Q: What does r2SCAN give for LaAl<sub>12</sub> (I4/mmm)?
A: The calculated energy gap is 0.00 eV.

Task: estimate the HSE06 result for Mg<sub>4</sub>In<sub>2</sub>N (I4<sub>1</sub>/amd).
Answer: calculated energy gap 0.00 eV

Task: estimate the HSE06 result for C32H24Br4N8O10Zn (P-1).
Answer: calculated energy gap 3.26 eV

Q: What does HISS give for RbCl<sub>2</sub> (I4/mmm) (+3% biaxial strain in the (110) plane, other dimensions held)?
A: The calculated energy gap is 5.24 eV.

Task: estimate the r2SCAN result for La5YIn4 (P4/mmm).
Answer: calculated energy gap 0.00 eV

Q: What does HSE06 give for Ni<sub>2</sub>GeSi (Pmc2<sub>1</sub>)?
A: The calculated energy gap is 0.00 eV.

Q: What does DD-RSH-CAM give for Be<sub>2</sub>Mg<sub>2</sub>SeTe<sub>3</sub> (P-4m2)?
A: The calculated energy gap is 3.19 eV.

As measured, Dy2S3 (Pnma) has a band gap of 1.77 eV (orthorhombic).
Task: estimate the B3LYP result for alpha-dysprosium(III) sulfide (remark: 4f levels left out).
Answer: calculated energy gap 1.98 eV

Q: What does PBEsol give for HfTi<sub>3</sub>O (Pm-3m)?
A: The calculated energy gap is 0.00 eV.

Q: What does LDA give for ScAl<sub>4</sub>Sb<sub>5</sub> (I-4)?
A: The calculated energy gap is 1.09 eV.

Q: What does DD-RSH-CAM give for Cu<sub>2</sub>CdSiSSe<sub>3</sub> (Cm)?
A: The calculated energy gap is 2.15 eV.

Q: What does HSE06 give for LaIrPtGe2 (P4/nmm)?
A: The calculated energy gap is 0.00 eV.

Q: What does evGW0@r²SCAN give for SnCd<sub>2</sub>Zn<sub>2</sub>Te<sub>5</sub> (R3m)?
A: The calculated energy gap is 1.12 eV.

Task: estimate the HSE06 result for LiLa<sub>2</sub>AuO<sub>2</sub>Se<sub>2</sub> (P-4m2) (+1.6% biaxial strain in the (001) plane).
Answer: calculated energy gap 2.12 eV

Q: What does HSE06 give for GeSCl<sub>2</sub> (Pnna)?
A: The calculated energy gap is 4.20 eV.

Task: estimate the PBEsol result for Zr4VC4 (I4/m).
Answer: calculated energy gap 0.00 eV

Q: What does HSE06 give for Li2ScO2F (P-3m1)?
A: The calculated energy gap is 5.95 eV.

Measurements on LaNi2Ge2 (I4/mmm) find a band gap of 0 eV (a metal, no gap).
Q: What does HSE06 give for LaNi<sub>2</sub>Ge<sub>2</sub> (I4/mmm)?
A: The calculated energy gap is 0.00 eV.

Task: estimate the HSE06 result for LaCrOSe<sub>2</sub> (Pnma).
Answer: calculated energy gap 1.28 eV

Q: What does r²SCAN+U give for NiV<sub>3</sub>(PO<sub>4</sub>)<sub>4</sub> (Pm)?
A: The calculated energy gap is 0.16 eV.

Task: estimate the r2SCAN result for Mg<sub>5</sub>Ga<sub>4</sub>Al<sub>4</sub> (I4/m).
Answer: calculated energy gap 0.00 eV

Task: estimate the PBEsol+D3(BJ) result for Al<sub>2</sub>Te<sub>2</sub>BrI (Cm).
Answer: calculated energy gap 1.77 eV

Task: estimate the HSE06 result for LaLuSi<sub>2</sub>O<sub>7</sub> (C2) (on the lattice of YLuSi2O7).
Answer: calculated energy gap 6.64 eV

In the lab, TiFe2Si (full Heusler L2_1, Fm-3m) shows a band gap of 0.4 eV (film, 300 K, optical absorption).
Q: What does DSH give for TiFe2Si (Fm-3m)?
A: The calculated energy gap is 1.98 eV.

Task: estimate the HSE06 result for Ba<sub>2</sub>IrPtO<sub>6</sub> (Fm-3m) (remark: not the ground state).
Answer: calculated energy gap 0.00 eV

Q: What does HISS give for carbon ditelluride (Cmce) (at 2 GPa)?
A: The calculated energy gap is 0.00 eV.

Task: estimate the HSE06 result for ytterbium stannate pyrochlore.
Answer: calculated energy gap 4.08 eV

Task: estimate the HSE06 result for KLi<sub>2</sub>VO<sub>4</sub> (I-42m) (at 2.5 GPa).
Answer: calculated energy gap 5.53 eV

Q: What does HSE06 give for Hf2Au3Rh (P4mm)?
A: The calculated energy gap is 0.00 eV.

Task: estimate the r²SCAN+rVV10 result for In<sub>3</sub>Te<sub>2</sub>S<sub>2</sub> (C2/m).
Answer: calculated energy gap 0.00 eV

Task: estimate the HSE06 result for Sc<sub>2</sub>GaAl<sub>2</sub>N<sub>5</sub> (I-4m2).
Answer: calculated energy gap 3.65 eV

Task: estimate the HSE06+D3 result for GeH3Cl (Cmc21) (on the lattice of SiH3Cl).
Answer: calculated energy gap 6.13 eV